First-principles data

Compound	Symmetry	Case	Method	Remark	Result	observed
Zr₄InC₃	P6₃/mmc	-	DFT (r2SCAN)	-	volumetric mass density 6.79 g/cm^3; formation energy ΔE_cp relative to the most competing phases 0 meV/atom; cohesive energy per atom 6.94 eV/atom; density of states at the Fermi energy 0.21 per eV per atom	-
Ca₂Pt₃Ge₂	C2/m	-	DFT (r2SCAN)	-	electronic density of states N(E_F) with SO coupling 0.39 per eV per atom	-
Zn2Ti3O8	P4332	N on O's site, site 8c at 0.39 0.39 0.39, in the growth that favours it most	r2SCAN with HSE06 band edges	further charges may be stable	energy of formation for net charge +3 with the electron chemical potential at the VBM -2.29 eV; energy of formation for net charge +2 with the electron chemical potential at the VBM -0.81 eV; energy of formation for net charge +1 with the electron chemical potential at the VBM 1.00 eV; energy of formation for net charge 0 with the electron chemical potential at the VBM 2.88 eV; energy of formation for net charge -1 with the electron chemical potential at the VBM 4.40 eV	-
Na₂S	P6₃/mmc	-	r2SCAN + SOC	-	valence-band spin splitting 0.00 meV; spin-splitting coefficient α_VB 0.00 eV Å; spin-orbit-induced spin splitting in the conduction band 0.00 meV; conduction-band spin-splitting coefficient α 0.00 eV Å	-
amorphous tin zinc oxide (Zn/(Sn+Zn) = 0.42)	-	-	r2SCAN+rVV10	a learned potential made the glass	gravimetric density 6.371 g/cm^3; tensile modulus 120.788 GPa; average cation coordination number 5.240; mean bond length 2.041 Å; formation energy -1.704 eV/atom	-
Cs₅Au₃H	I4/mcm	-	DFT (r2SCAN)	-	average self-force constant of Cs 19 N/m; average self-force constant of Au 21 N/m; average self-force constant of H 18 N/m	-
AgCuIn₂S₄	I4̄	-	PET-OMAD-S (machine-learned potential)	-	ΔH_f -0.47 eV/atom	-
Th2H2Se3	Immm	-	DFT (r2SCAN)	-	energy separation between the two highest valence bands 0.72 eV	-
K₄Ru₂OCl₁₀ (101) surface	I4/mmm	terminated by half a plane of K over 2 Cl, from the bulk band edges	r2SCAN+rVV10	-	surface ionization energy 5.63 eV	-
Au₂PtIn	P4/mmm	-	DFT (r2SCAN)	-	ħω_p (intraband, unscreened) 6.63 eV; lowest principal unscreened plasma frequency 5.59 eV; localised surface plasmon Q factor (−ε_1/ε_2) for 633 nm light 0.06; solar-weighted absorptance of an optically thick sample 38 %; fraction of daylight transmitted by a 10-nm-thick film 29 %; hyperbolic bandwidth 0.00 eV	-
AgGaS₂(110) with a PtSi(101) overlayer	-	-	r2SCAN+rVV10	-	shortest nearest-neighbor distance across the interface 2.21 Å; interface dipole potential 0.06 eV	-
SrCa2WN4	Pmn21	-	DFT (r2SCAN)	-	distance to the convex hull 18 meV/atom; cohesive energy per atom 5.37 eV/atom; volumetric mass density 4.83 g/cm^3; DFT+SOC formation energy -1.229 eV/atom	-
M'-LuTaO₄	P2/c	-1.2% biaxial strain in the (100) plane	DFT (r2SCAN)	-	lowest zone-centre optic mode frequency (negative when imaginary) 104.2 cm-1; ⟨ε_∞⟩ 4.436; long-wavelength refractive index n_∞ averaged over polarisation directions 2.106	unstrained LuTaO4 (M'-type fergusonite, P2/a, P2/c): electronic permittivity = 4.18 (ceramic, 300 K, infrared reflectivity fit)
BaO	P63/mmc	-	DFT (PBEsol)	-	lowest zone-centre optic mode frequency (negative when imaginary) 78.20 cm-1	-
BiTiO₃Cl	C2/m	-	r2SCAN+rVV10	-	electron occupation of the 6s subshell per bismuth atom 1.8; Bi 6s-band center vs. VBM (occupied states) -7.96 eV; electron occupation of the 6p subshell per bismuth atom 1.3; Bi 6p-band center vs. VBM (occupied states) -3.57 eV; electron occupation of the 3d subshell per titanium atom 1.9; Ti 3d-band center vs. VBM (occupied states) -3.40 eV	-
Ca₅AgAl₂	I4/mcm	-	DFT (r2SCAN)	-	ε_2^inter(0.5 eV) 83; ε_2^inter(0.75 eV) 40; ε_2^inter(1 eV) 25; ε_2^inter(1.25 eV) 34; ε_2^inter(1.5 eV) 19; ε_2^inter(2 eV) 11	-
CaO(001) (rock salt type) with a Pd(001) overlayer	-	-	r2SCAN+rVV10 with HSE06 band edges	-	n-type SBH 2.95 eV	-
ordered PbI₁.₅Br₀.₅	P3̄m1	-	hybrid DFT (HSE06)	doubtful: two programs disagree under PBEsol	average electron effective mass 0.56 m0	-
V₂Co₃Ga₂	R3̄m	-	DFT (r2SCAN)	metallic, and in good metals electrons carry most of the heat	bulk modulus divided by modulus of rigidity 2.23; longitudinal sound velocity 5.93 km/s; shear wave velocity 3.14 km/s; average sound velocity 3.51 km/s; Θ_D 447 K; minimum lattice thermal conductivity 1.2 W/(m K)	-
GdNi₀.₇₅Fe₀.₂₅O₃	Pnma	random alloy	r2SCAN+U	-	average first-neighbour Ni–O interatomic distance 1.98 Å; average first-neighbour Fe–O interatomic distance 1.96 Å	-
La₆As₂P₃Se	C2/m	-	DFT (r2SCAN)	-	temperature coefficient of resistance (TCR) at 300 K 0.37 % per K; 77 K resistivity 4.0 uOhm cm; ρ_wire (8 nm, 300 K, best of three axes) 69 uOhm cm; current-weighted electron mean free path at 300 K 14 nm; Drude scattering time τ at 300 K 22 fs; Wiedemann–Franz electronic thermal conductivity at 300 K 26 W/(m K)	-
La2CoPd3Ge4	P4mm	-	DFT (r2SCAN)	-	incompressibility 121 GPa	-
Np2ONS	P3m1	-	DFT (r2SCAN)	-	valence band effective density of states N_v at 300 K 5e+21 cm^-3; energy offset ΔE to the next same-spin valence band 0.00 eV; energy distance to the opposite-spin VBM 2.06 eV	-
Y₂BiOsO₈	Cmmm	-	DFT (r2SCAN)	-	electronic density of states N(E_F) with SO coupling 0.31 per eV per atom	-
YWN₃	Ama2	at 300 K	DFT (r2SCAN)	-	third-order anharmonic force in classically sampled thermal configurations as a percent of the harmonic force 13; four-phonon scattering as a percentage of all scattering of heat-carrying phonons 5; coherence contribution to lattice thermal conductivity in percent 4	-
Mn₂TeSe₂	Immm	-	DFT (r2SCAN)	-	R(450 nm) 36 %; R(550 nm) 44 %; R(633 nm) 39 %; R(650 nm) 39 %	-
Al2InGaSe2S2	Cm	Cm order with 67% unlike pairs	HSE06+D3	-	volumetric mass density 3.688 g/cm^3; average nearest-neighbor distance 2.357 Å; lattice parameter a 10.28 Å; unit-cell edge length b 11.25 Å; cell length c 11.22 Å; β angle of the conventional unit cell 106.6 degrees	-
SnAs₃	Pnnm	-	hybrid DFT (HSE06)	-	calculated minimum vertical gap between the valence and conduction bands 0.87 eV	-
amorphous Zr₀.₆Hf₀.₂₅Al₀.₁₅O₁.₉₃	-	-	r2SCAN+rVV10	a learned potential made the glass	gravimetric density 6.265 g/cm^3; tensile modulus 148.749 GPa; average cation coordination number 6.222; mean bond length 2.090 Å; formation energy -3.622 eV/atom	-
Cu₄P₃Se₄	P1̄	-	DFT (r2SCAN)	-	ΔH_f -0.19 eV/atom	-
LaIrSn₂	Cmcm	-	DFT (r2SCAN)	-	ε_2^inter(0.5 eV) 32; ε_2^inter(0.75 eV) 23; ε_2^inter(1 eV) 23; ε_2^inter(1.25 eV) 24; ε_2^inter(1.5 eV) 20; ε_2^inter(2 eV) 18	-
Ga8O5(BO4)(BO3)3	Cm	-	DFT (r2SCAN)	-	maximum polar-mode LO frequency ω_LO 1393 cm-1	-